Calculated properties

When CsLi2P (R-3m) (on the lattice of CsLi2As) is calculated with GW (G0W0@r2SCAN), the calculated band gap E_g is 1.81 eV.

When hexagonal Ti3Mo3Ge2Si (P-62m, hexagonal) is calculated with HSE06 hybrid DFT, the calculated band gap E_g is 0.00 eV.

We ran HSE06 hybrid DFT on trigonal Fr2PaF6 (P-3m1, trigonal) and found that its calculated band gap E_g is 3.07 eV.

When HfV2WO10 (P4) (at 10 GPa) is calculated with PBE0, the calculated band gap E_g is 3.19 eV.

When orthorhombic Ba2Y2AgAuSe2Te4 (Amm2, orthorhombic) is calculated with vdW-DF3-opt1, the calculated band gap E_g is 0.72 eV.

We ran r2SCAN meta-GGA on hexagonal Ti5Ga3 (P63/mcm, hexagonal) and found that its calculated band gap E_g is 0.00 eV.

We ran r2SCAN meta-GGA on La2Ir2In3 (C2/m) and found that its calculated band gap E_g is 0.00 eV.

We ran HSE06 hybrid DFT on C10H10Cl2 (P21) and found that its calculated band gap E_g is 4.66 eV.

We ran r2SCAN meta-GGA on cubic Mn3Ni24Ge5 (Pm-3m, cubic) and found that its calculated band gap E_g is 0.00 eV.

We ran DFT (PBEsol) on tetragonal CdIn2GeN4 (I-42m, tetragonal) (remark: doubtful: the gap is so narrow that the bands may be crossed or inverted) and found that its calculated band gap E_g is 0.11 eV.

Measurements on V2O3 (C2/c) find a band gap of 0.6 eV (at an unstated temperature). We ran r2SCANh on karelianite (V2O3) and found that its calculated band gap E_g is 1.40 eV.

We ran DD-r2SCANH on monoclinic ordered Y2Si1.5Ge0.5O7 (Pm, monoclinic) and found that its calculated band gap E_g is 8.16 eV.

We ran HSE06 hybrid DFT on Cr2C (I4/mcm) and found that its calculated band gap E_g is 0.00 eV.

When rhombohedral Sc4Al3N7 (R-3m, rhombohedral) is calculated with DFT (PBEsol) (remark: doubtful: the gap is so narrow that the bands may be crossed or inverted), the calculated band gap E_g is 0.11 eV.

We ran HSE06 hybrid DFT on C5H4 (P21/m) and found that its calculated band gap E_g is 5.11 eV.

We ran r2SCAN+rVV10 on tetragonal AgNi2VS4 (P-42m, tetragonal) ([110] axis strained uniaxially by +1.2%) and found that its calculated band gap E_g is 0.00 eV.